{"compound": "SrTiN2", "space_group": "No. 129", "experiment": "band gap 1.63 eV (polycrystal, optical absorption edge)", "method": "GW (G₀W₀@r2SCAN)", "computed band gap [eV]": 2.06}
{"compound": "LiPt2Be", "space_group": "No. 187", "method": "r2SCAN", "density [g/cm³]": 12.94, "energy above competing phases [meV/atom]": 154, "cohesive energy [eV/atom]": 4.77, "states at Fermi level [per eV per atom]": 0.36}